Calculated properties

According to DFT-r2SCAN, Re3Ba5O15F in P6_3cm has a 5p-projected electron count per Ba site in the occupied bands of 5.9, a centroid of the occupied Ba 5p PDOS (E_VBM = 0) of -10.33 eV, a 5d-projected electron count per Re site in the occupied bands of 3.8, a centroid of the occupied Re 5d PDOS (E_VBM = 0) of -4.91 eV, a 2p-projected electron count per O site in the occupied bands of 4.9 and a centroid of the occupied O 2p PDOS (E_VBM = 0) of -2.39 eV.

According to r²SCAN+rVV10, GeN4H10F6 in P2_1/c has an effective hole mass parallel to b of 2.8 m0 and a hole mass 5° off the a-axis of 18 m0.

At the r²SCAN+rVV10 shifted to the HSE06 gap level, potassium manganese plutonium sulfide (KMnPuS3) in Cmcm shows a calculated onset–gap separation (E_onset − E_gap) of 0.01 eV, an E_onset (direct absorption, α = 10/μm) of 3.35 eV, a direct-transition absorption coefficient α(589 nm) of 0.00 per μm and a η_max of an ideal 0.5 μm thick solar cell (direct transitions only) of 9.2 %.

At the PET-MAD-S 1.6 (machine-learned potential) level, hafnium vanadium palladium silicide (HfVPd2Si4) in P4/mmm shows a mean atomic volume of 14 Å³/atom.

According to DFT-r2SCAN, L-Mg2NF has a magnetic moment of 0.0 Bohr magnetons per atom.

According to DFT-PBEsol, Sc3VRu4 in P4/mmm has a single-crystal elastic constant C33 of 301.7 GPa, a single-crystal elastic constant C44 of 63.32 GPa, a Voigt-Reuss-Hill Poisson ratio ν_VRH of 0.308, a longitudinal sound speed in the polycrystalline material of 5.936 km s⁻¹, a speed of sound (shear waves, polycrystal) of 3.125 km s⁻¹ and a θD from the mean sound velocity of 420.5 K.

At the DFT-r2SCAN level, the (101) surface of MnSi2 in P4/mmm (ending in Si over Mn) shows a Δz of surface Si (positive away from the slab center) of -0.20 Å.

At the r²SCAN+rVV10 level, cesium nickel protactinium sulfide (CsNiPaS3) in P2_1/m shows a Ni–S nearest-neighbor distance of 2.26 Å, a Pa–S nearest-neighbor distance of 2.55 Å and a Cs–S nearest-neighbor distance of 3.41 Å.

According to DFT-r2SCAN, intermetallic SrAu2ZnIn in I-4m2 has a principal EFG component Vzz at the Sr site of 4.79 ×10²¹ V/m², an electric field gradient asymmetry η at the strontium nucleus of 0.00, a modulus of the strontium nuclear quadrupole coupling e²Qq/h of 35.3 MHz, a highest-frequency Sr NQR line of 5.89 MHz, a principal EFG component Vzz at the Zn site of -0.20 ×10²¹ V/m² and an electric field gradient asymmetry η at the zinc nucleus of 0.00.

According to DFT-r2SCAN, La2Pd4GeSi3 in P-4m2 has a real permittivity ε′ at 633 nm of -3.5 and an absorptive part ε2 of the complex permittivity for 633 nm light of 11.

At the DFT-r2SCAN level, Sr3CuGe3 in C2/m shows a density of states at the Fermi level of 0.33 per eV per atom.

According to DFT-r2SCAN, TlH2AsO4 in I-42d has a principal EFG component Vzz at the As site of 1.19 ×10²¹ V/m², an electric field gradient asymmetry η at the arsenic nucleus of 0.00, a modulus of the arsenic nuclear quadrupole coupling e²Qq/h of 8.91 MHz, a highest-frequency As NQR line of 4.46 MHz, a principal EFG component Vzz at the O site of 12.5 ×10²¹ V/m² and an electric field gradient asymmetry η at the oxygen nucleus of 0.49.

According to r²SCANh, Mg3SbN in Pm-3m has a calculated direct gap Eg^dir of 1.77 eV, a calculated band gap including spin-orbit coupling of 1.53 eV, a mass per unit volume of 4.25 g cm⁻³ and an energy above the convex hull of competing phases of -39 meV per atom. As measured, Mg3SbN (Pm-3m) has a smallest direct gap of 1.3 eV (film, 295 K, optical absorption onset).

According to DFT-r2SCAN, Ta6CoZnCu8O24 in R3 has a mean atomic volume of 11 Å³/atom.

At the r²SCAN+rVV10 with HSE06 band edges level, a Rh(111) contact to monolayer PdSe2 (remark: the sheet didn't stay whole; this method failed a lab check: a barrier's change between two contacts, against spectra) shows an n-type Schottky barrier of 1.016 eV and a p-type Schottky barrier of 1.229 eV.

At the r²SCAN with HSE06 band edges level, the point defect Mn_Li in lithium tantalum oxide (LiTa3O8) in C2/c (remark: further charges may be stable) shows a N_unpaired (q = +5) of 1, a N_unpaired (q = +3) of 3, a N_unpaired (q = +2) of 4 and a N_unpaired (q = +1) of 5.

According to DFT-r2SCAN, Mn3NiIr12 in P4/mmm has a volume magnetization μ0M of 0.009 T and a spin polarisation P(EF) of 17 %.

According to DFT-r2SCAN, titanium vanadium nitride (Ti4VN5) in C2/m has a 46 component of the elastic stiffness tensor in Voigt notation of -22.5 GPa.

According to DFT-HSE06, Mg12Bi7Sb in R-3 has a calculated direct gap Eg^dir of 0.74 eV.

According to DFT-r2SCAN, intermetallic RhPt4 in I4/m has a heat of formation of 0.0 eV atom⁻¹.

At the r²SCAN+U+rVV10 level, cesium potassium molybdenum bromide (CsKMoBr6) in P312 shows an average Bader volume of Cs of 39.8 Å3, an average Bader volume of K of 22.4 Å3, an average Bader volume of Mo of 13.8 Å3 and an average Bader volume of Br of 41.4 Å3.

According to DFT-r2SCAN, magnesium aluminum boride (MgAl2B6) in P6/mmm has a B0 of 187 GPa.

At the r²SCAN+rVV10 shifted to the HSE06 gap level, C7H7ClN2 in P-1 shows an E_onset (direct absorption, α = 1/μm) of 4.63 eV, a calculated onset–gap separation (E_onset − E_gap) of 0.16 eV, an E_onset (direct absorption, α = 10/μm) of 4.64 eV, a direct-transition absorption coefficient α(589 nm) of 0.00 per μm and a η_max of an ideal 0.5 μm thick solar cell (direct transitions only) of 0.0 %.

According to DFT-HSE06, CuPS in Pbcn has a calculated direct gap Eg^dir of 1.45 eV.

At the TASK level, iron silicide (Fe2Si) in P-3m1 shows a density of electronic states g(E) within roughly 0.2 eV on either side of the Fermi level of 0.723 states/eV per atom, a degree of spin polarisation around EF of -43.39 % and a largest atomic spin magnetic moment of 2.739 Bohr magnetons.

At the DFT-r2SCAN level, Sc3GeTe2 in C2/c shows an energy width ΔE of the hyperbolic window of 0.00 eV and an average interband ε₂ between 800 and 2500 nm of 6.7.

At the DFT-r2SCAN level, V4Mo3Al in P4/mmm shows a R at λ = 450 nm of 58 %, a R at λ = 550 nm of 57 %, a R at λ = 633 nm of 62 % and a R at λ = 650 nm of 63 %.

According to DFT-HSE06, a (02-21) slab of strontium tin oxide (Sr4SnO6) in R-3c (terminated by O (out of Sr2O2), with O and Sr beneath, from the bulk band edges) has a surface electron affinity χ of 1.3 eV.

At the r²SCAN with HSE06 band edges level, the point defect Sc_Mg in Al2MgSiN4 in I-42m (remark: further charges may be stable) shows a PL FWHM (300 K, hole capture, initial charge 0) of 0.60 eV.

At the r²SCAN+U level, Sr6CoRu2O12 in C2/m (at 600 K) shows a κL along a of 1.7 W/(m K), a lattice thermal conductivity κl in the b direction of 1.8 W/(m K) and a lattice thermal conductivity κl in the c direction of 1.7 W/(m K).

At the DFT-r2SCAN level, intermetallic HfPt5 in Cmmm shows a real permittivity ε′ at 633 nm of 5.8 and an absorptive part ε2 of the complex permittivity for 633 nm light of 25.

At the DFT-r2SCAN level, bismuth copper fluoride (BiCuF6) in Fm-3m shows a heat of formation of -2.1 eV atom⁻¹.